Simulation summary

When SrBe2PAs (I4mm) is calculated with HSEsol, the theoretical VBM–CBM gap is 1.20 eV.

When cubic KTaO₃ (-1% biaxial strain in the (110) plane) is calculated with HSE06, the theoretical min. direct gap is 4.127 eV, the E_strain is 3.744 meV atom⁻¹ and the mean in-plane stress (negative in compression) is -4.496 GPa. In the lab, unstrained KTaO3 (Pm-3m) shows a smallest direct gap of 4.35 eV (single crystal, spectroscopic ellipsometry).